Calculated properties

| compound | space group | system | theory | remark | result | expt. |
|---|---|---|---|---|---|---|
| hafnium dodecaboride | No. 225 | - | r2SCAN meta-GGA | - | vibrational free energy (50 K) 118 meV/atom; vibrational free energy (100 K) 117 meV/atom; vibrational free energy (200 K) 113 meV/atom; vibrational free energy (298 K) 105 meV/atom; vibrational free energy (600 K) 55 meV/atom; vibrational free energy (1000 K) -59 meV/atom | - |
| Cs₂SrHg₂I₆ | No. 12 | - | r²SCAN+rVV10 | - | electrons per atom (filled shells, Cs 5p) 6.0; band centre from the valence band top (filled shells, Cs 5p) -8.04 eV; electrons per atom (filled shells, Hg 5d) 10; band centre from the valence band top (filled shells, Hg 5d) -6.25 eV; electrons per atom (filled shells, I 5p) 5.7; band centre from the valence band top (filled shells, I 5p) -1.68 eV | - |
| CaB12H12 | C2/c | - | r2SCAN meta-GGA | elastically unstable | density 1.31 g/cm³ | - |
| MgMnBi₂S₄Cl₂(010) slab | No. 12 | 3.8 Å film | r²SCAN+rVV10 | not the ground state | surface ionization energy 5.88 eV | - |
| LaScGe | No. 129 | - | r2SCAN meta-GGA | - | interband ε2 (3 eV) 12; interband ε2 (5 eV) 7.6 | - |
| calcite-type VBO3 | R-3c | - | r²SCAN+U | - | Curie temperature 57 K; mean field temperature 79 K; Curie Weiss temperature 79 K; magnon bandwidth 43 meV; spin wave stiffness 43 meV Å²; exchange stiffness 0.77 pJ/m | Curie temperature = 32 K (roughly) |
| GaAlSb2 | R3m | electrons | r²SCAN + SOC | The undoped crystal's own electrons and holes change the coefficient by 10 μV/K or more up to 10¹⁸ per cm³ at 900 K, and the second set's often at heavier doping and lower temperature too. Those values hang on the gap, and on giving electrons and holes the same relaxation time. r2SCAN usually makes a gap too narrow. HSE06 gives these bands a gap of 0.81 eV | highest power factor over relaxation time (300 K) 7.8 ×10¹⁰ W/(m K² s); highest power factor over relaxation time (600 K) 29 ×10¹⁰ W/(m K² s); highest power factor over relaxation time (900 K) 61 ×10¹⁰ W/(m K² s) | - |
| YZnGa | No. 194 | - | r2SCAN meta-GGA | - | resistivity times mean free path along worst axis 33.1 ×10⁻¹⁶ Ω m² | - |